Computed values

tetragonal CaN$_{2}$Sn in No. 129, at the lattice parameters of CaZrN$_{2}$; r²SCAN; calculated VBM–CBM gap 1.00 eV [observed: unstrained CaN2Sn (R-3m): band gap = 2.3 eV (UV-vis diffuse reflectance)]
orthorhombic CoO$_{4}$SnZn in No. 74, T/K = 600; r²SCAN+U; phonon frequency below which 50% of the heat is carried for a grain size of 100 nm 81 cm^-1; phonon frequency below which 90% of the heat is carried for a grain size of 100 nm 231 cm^-1
tetragonal CoFe$_{3}$Mn in No. 107; PBEsol; N(E) within ~0.2 eV of E$_{F}$ 0.966 states/eV per atom; degree of spin polarisation around E$_{F}$ 10.84 %; largest local magnetic moment (spin contribution) 2.586 Bohr magnetons
trigonal O$_{6}$ScTeY in No. 163; r²SCAN; vib. free energy (50 K) 71 meV atom⁻¹; vib. free energy (100 K) 70 meV atom⁻¹; vib. free energy (200 K) 62 meV atom⁻¹; vib. free energy (298 K) 47 meV atom⁻¹; vib. free energy (600 K) -33 meV atom⁻¹; vib. free energy (1000 K) -194 meV atom⁻¹
CsBSe3 in Cc; r²SCAN; band gap E$_{g}$ neglecting spin-orbit coupling (r2SCAN) 1.98 eV
monoclinic zinc azide in No. 14; r²SCAN+rVV10; electron effective mass 5.50 m_0
orthorhombic Ca$_{3}$Ga$_{3}$Ni$_{2}$ in No. 63; r²SCAN; ratio of absorption cross-section to particle volume for a small sphere suspended in water at wavelengths of 400 to 700 nm 25 μm²/μm³; ratio of absorption cross-section to particle volume for a small sphere suspended in water at wavelengths of 700 to 1350 nm 5.7 μm²/μm³
aluminum nitride, substitutional zinc impurity at the aluminum site (ZnAl), at the allowed chemical potentials that minimize its formation energy; r²SCAN with HSE06 band edges (remark: further charges may be stable); defect formation energy ΔH$_{D}$,q (q = 0, E$_{F}$ = E$_{V}$) 2.64 eV; defect formation energy ΔH$_{D}$,q (q = -1, E$_{F}$ = E$_{V}$) 3.93 eV
cubic cadmium sulfide (111)A/rhombohedral molybdenum disulfide (0001) junction; r²SCAN+rVV10 with HSE06 band edges; VBO (film − the substrate) -0.03 eV; CBO (film − the substrate) 0.66 eV
hexagonal cesium auride oxide in No. 194; r²SCAN and r²SCAN+rVV10; max. polar LO freq. 314 cm^-1
monoclinic Ta$_{5}$Ti in No. 11; r²SCAN; average net Bader charge per Ti atom 1.10 e; average net Bader charge per Ta atom -0.22 e
trigonal Ge$_{2}$In$_{2}$La in No. 164; r²SCAN; C$_{11}$ 82.1 GPa; C$_{12}$ 57.1 GPa; C$_{13}$ 39.8 GPa; C$_{33}$ 97.2 GPa; C$_{44}$ 40.7 GPa; C$_{14}$ 7.4 GPa
tetragonal ordered In$_{0.5}$Ga$_{0.5}$N in No. 122; r²SCAN; 4p-projected electron count per Ga site in the occupied bands 1.0; band center ε_4p − E$_{VBM}$ of occupied Ga states -3.48 eV; 2p-projected electron count per N site in the occupied bands 4.2; band center ε_2p − E$_{VBM}$ of occupied N states -2.53 eV
triclinic Na$_{2}$O$_{7}$P$_{2}$Pb in No. 2; r²SCAN; principal EFG component V$_{zz}$ at the Pb site -20.2 ×10²¹ V/m²; asymmetry parameter of the electric field gradient at Pb 0.09
ScGe2 in I41/amd; r²SCAN; G-modulus 60.4 GPa; modulus of elasticity 147 GPa; Poisson ratio 0.22; D$_{calc}$ 5.72 g/cm³; B 83.6 GPa; universal elastic anisotropy index 0.47
tetragonal BiLaPd$_{2}$Sb in No. 129; r²SCAN; ħω_p 3.60 eV; root-mean-square Fermi velocity 4.70 ×10⁵ m/s; ρλ 20.2 ×10⁻¹⁶ Ω m²; ω$_{p}$,min 3.14 eV; largest principal value of ω$_{p}$ 3.81 eV; ρ × λ (best axis) 17.5 ×10⁻¹⁶ Ω m²
CdTe0.6875Se0.3125/MgTe0.75Se0.25 heterojunction on MgTe0.75Se0.25(110); HSE06 with spin–orbit coupling; CBO (second layer − the first layer) 1.039 eV; VBO (first layer − the second layer) 0.681 eV; calculated band gap of the first layer 1.124 eV; calculated band gap of the second layer 2.844 eV
cadmium telluride (001) contacted by ditantalum silicide; r²SCAN; interface energy 1.37 J/m2
hexagonal BiNTi$_{2}$ in No. 194; r²SCAN; principal EFG component V$_{zz}$ at the Ti site 2.09 ×10²¹ V/m²; asymmetry parameter of the electric field gradient at Ti 0.00; magnitude of C$_{Q}$(Ti) 12.5 MHz; highest ν$_{NQR}$(Ti) 2.68 MHz; principal EFG component V$_{zz}$ at the Bi site -55.8 ×10²¹ V/m²; asymmetry parameter of the electric field gradient at Bi 0.00
SbSBr in Pnma; r²SCAN+rVV10; formation energy from the elements -0.52 eV per atom
tetragonal barium triselenide in No. 113, self-trapped electron polaron; r²SCAN+rVV10; self-trapping energy 0.02 eV; level position below the CBM 0.72 eV; structural distortion energy ΔE$_{dist}$ 0.70 eV; hopping barrier 0.02 eV
wurtz-stannite Cu2ZnSiS4, thulium substituting for copper; r²SCAN with HSE06 band edges (remark: 4f levels left out); (+2/0) level relative to the valence band maximum 1.59 eV; (+2/0) level's depth below the conduction band minimum 1.08 eV; (0/-2) level relative to the valence band maximum 2.54 eV; (0/-2) level's depth below the conduction band minimum 0.13 eV
U2SbTe in R-3m; r²SCAN+rVV10; bulk modulus B$_{0}$ 56 GPa
orthorhombic Ag$_{4}$La$_{2}$Mg$_{3}$ in No. 64; r²SCAN; La 5d partial density of states at the Fermi level per eV per La atom 1.75; La 4f partial density of states at the Fermi level per eV per La atom 0.14; Ag 4d partial density of states at the Fermi level per eV per Ag atom 0.050
hexagonal rubidium antimonide in No. 194; r²SCAN+rVV10; average volume of rubidium atoms by Bader partitioning 35.8 Å3; average volume of antimony atoms by Bader partitioning 79.8 Å3
Ruddlesden-Popper strontium orthostannate in No. 139, (001) surface, top layer O, then Sr, from the bulk band edges; r²SCAN; VBM depth below vacuum 4.62 eV
monoclinic ordered Cd$_{2}$Mn$_{3}$Te$_{0.5}$S$_{1.5}$Se$_{3}$ in No. 6; MACE-MPA-0 (machine-learned potential); atomic volume 27.3 Å³ per atom
trigonal Cr$_{8}$InTa$_{3}$ in No. 156; r²SCAN; principal EFG component V$_{zz}$ at the In site 1.20 ×10²¹ V/m²; asymmetry parameter of the electric field gradient at In 0.00; magnitude of C$_{Q}$(In) 22.3 MHz; highest ν$_{NQR}$(In) 3.72 MHz
orthorhombic AlCoCuTa in No. 25; HSE06 (remark: doubtful: it includes the strain energy of another functional's geometry); formation energy from the elements 0.13 eV per atom
orthorhombic CuLi$_{7}$N$_{4}$Sr$_{2}$ in No. 44; r²SCAN; electron effective mass 0.38 m_0
CuAu-ordered GaAs$_{0.5}$P$_{0.5}$, vacancy on the gallium sublattice (VGa); r²SCAN with HSE06 band edges; PL band width W(300 K) for hole capture by the -3 state 0.23 eV
monoclinic Cl$_{3}$La$_{3}$O$_{7}$Si$_{2}$ in No. 4; r²SCAN; closest Si–O contact distance 1.60 Å; closest La–O contact distance 2.33 Å; closest La–Cl contact distance 2.89 Å